{"formula": "ZrS₂ (0001) deposited on Cu₂CdSnTe₄ (001)", "xc": "r²SCAN+rVV10", "ideal work of separation [J/m^2]": 0.332, "shortest interatomic distance across the interface [Å]": 2.28, "interface dipole barrier [eV]": 0.733}
{"formula": "RbAgS₃", "sg": "C2/c", "xc": "r²SCAN+rVV10", "electric field gradient V_zz at Rb [×10²¹ V/m²]": 3.30, "η_Q(Rb)": 0.14, "abs(C_Q) for Rb [MHz]": 10.7, "position of the highest-frequency peak in the rubidium NQR spectrum [MHz]": 5.35, "electric field gradient V_zz at Ag [×10²¹ V/m²]": -21.0, "η_Q(Ag)": 0.01}
{"formula": "Zr₄FeNiBi₂", "sg": "Pm", "xc": "N12", "mean atomic volume [Å3/atom]": 20}
{"formula": "CsDyS4", "sg": "P4/nbm", "case": "N on S's site, in the growth that favours it most", "xc": "r²SCAN+rVV10 with HSE06 band edges", "remark": "further charges may be stable", "defect formation energy at mid-gap [eV]": 2.97}
{"formula": "Al₄GeS₇", "sg": "Pmn2₁", "xc": "HSE", "calculated smallest direct gap [eV]": 3.68, "calculated SOC-corrected band gap [eV]": 3.64}
{"formula": "Ba₂Zn₂P₂O", "sg": "C2/m", "xc": "r²SCAN", "vibrational contribution to the free energy at 50 K [meV per atom]": 32, "vibrational contribution to the free energy at 100 K [meV per atom]": 28, "vibrational contribution to the free energy at 200 K [meV per atom]": 8, "vibrational contribution to the free energy at 298 K [meV per atom]": -22, "vibrational contribution to the free energy at 600 K [meV per atom]": -157, "vibrational contribution to the free energy at 1000 K [meV per atom]": -396}
{"formula": "CuCd₂GaTe₄", "sg": "I4̄2m", "xc": "r²SCAN", "total magnetic moment per atom [μ_B/atom]": 0.0}
{"formula": "Y₈InSn₅", "sg": "I4̄", "xc": "r²SCAN", "mean Bader effective charge Q_B of Y [e]": 1.55, "mean Bader effective charge Q_B of In [e]": -2.00, "mean Bader effective charge Q_B of Sn [e]": -2.08}
{"formula": "GeO2", "sg": "P-3m1", "xc": "r²SCAN+U", "calculated band-gap energy [eV]": 4.2, "observed": "GeO2 (rutile, P42/mnm): band gap = 4.6 eV (single crystal, spectroscopic ellipsometry)"}
{"formula": "Na₂FeGeCl₆", "sg": "P1", "xc": "r²SCAN+U", "separation of the two highest valence bands in the VBM spin channel [eV]": 0.12}
{"formula": "V₂CoPd", "sg": "P4/mmm", "xc": "GGA-PBEsol", "bulk elastic modulus [GPa]": 235}
{"formula": "TiNbSi", "sg": "P6̄2m", "xc": "r²SCAN", "interband part of Im ε(ω) at a photon energy of 0.5 eV": 62, "interband part of Im ε(ω) at a photon energy of 0.75 eV": 37, "interband part of Im ε(ω) at a photon energy of 1 eV": 34, "interband part of Im ε(ω) at a photon energy of 1.25 eV": 30, "interband part of Im ε(ω) at a photon energy of 1.5 eV": 36, "interband part of Im ε(ω) at a photon energy of 2 eV": 30}
{"formula": "ordered NbSeI₀.₅Br₀.₅", "sg": "Imm2", "xc": "r²SCAN+rVV10", "electric field gradient V_zz at I [×10²¹ V/m²]": -18.6, "η_Q(I)": 0.08, "abs(C_Q) for I [MHz]": 309, "position of the highest-frequency peak in the iodine NQR spectrum [MHz]": 92.5, "electric field gradient V_zz at Br [×10²¹ V/m²]": -13.8, "η_Q(Br)": 0.09}
{"formula": "AgScUSe₄", "sg": "Imma", "xc": "r²SCAN+rVV10", "m_e* [m_0]": 5.20}
{"formula": "CuGeAsTe", "sg": "R3m", "xc": "r²SCAN+rVV10", "density ρ [g/cm3]": 5.81, "E_compound − E_competing phases [meV per atom]": 50, "cohesive energy E_c [eV per atom]": 3.48, "density of states at the Fermi level [per eV per atom]": 0.25}
{"formula": "zinc-blende beryllium telluride", "case": "oxygen at the tellurium position, under the most favorable growth conditions for the defect", "xc": "r²SCAN with HSE06 band edges", "formation energy in the 0 charge state with the Fermi level at the valence band maximum [eV]": 3.92, "formation energy in the -1 charge state with the Fermi level at the valence band maximum [eV]": 5.65, "formation energy in the -2 charge state with the Fermi level at the valence band maximum [eV]": 6.83}
{"formula": "YAB (YAl3(BO3)4)", "sg": "R32", "xc": "HSE06+D3", "bulk elastic modulus [GPa]": 213}
{"formula": "C₁₈H₁₆O₅S", "sg": "P1̄", "xc": "r²SCAN+rVV10", "E_hull [meV per atom]": 203, "cohesive energy E_c [eV per atom]": 5.08, "density ρ [g/cm3]": 1.54}
{"formula": "Sr2ZnPtO6", "sg": "I4/m", "xc": "r²SCAN", "electric field gradient V_zz at Sr [×10²¹ V/m²]": -4.54, "η_Q(Sr)": 0.00, "abs(C_Q) for Sr [MHz]": 33.5, "position of the highest-frequency peak in the strontium NQR spectrum [MHz]": 5.58, "electric field gradient V_zz at Zn [×10²¹ V/m²]": 2.17, "η_Q(Zn)": 0.00}
{"formula": "CaCuGe₃", "sg": "P2/m", "xc": "r²SCAN", "Re(ε) at 633 nm": 3.1, "imaginary permittivity ε″ at 633 nm": 18}
{"formula": "Nb3WMo4", "sg": "P4/mmm", "xc": "r²SCAN+SOC", "electronic density of states near the Fermi level (within about 0.2 eV) [states/eV per atom]": 0.518}
{"formula": "Co₅Ga", "sg": "C2/m", "xc": "r²SCAN", "magnetic polarization J [T]": 1.46, "DOS spin polarization at E_F [%]": -58}
{"formula": "CsGaF4", "sg": "P4/mmm", "xc": "r²SCAN", "formation enthalpy [eV per atom]": -3.0}
{"formula": "Sr2Mn3Sb2O2", "sg": "I4/mmm", "case": "spins alternating (100) planes", "xc": "GGA-PBEsol", "electronic density of states near the Fermi level (within about 0.4 eV) [states/eV per atom]": 0.445, "largest local spin magnetic moment μ_spin [μB]": 3.949, "E − E_FM (FM-initialized reference) [meV per Mn atom]": -109.2, "observed": "Sr2Mn3Sb2O2 (I4/mmm): ordered moment = 4.2 μB (for Mn, neutron powder diffraction)"}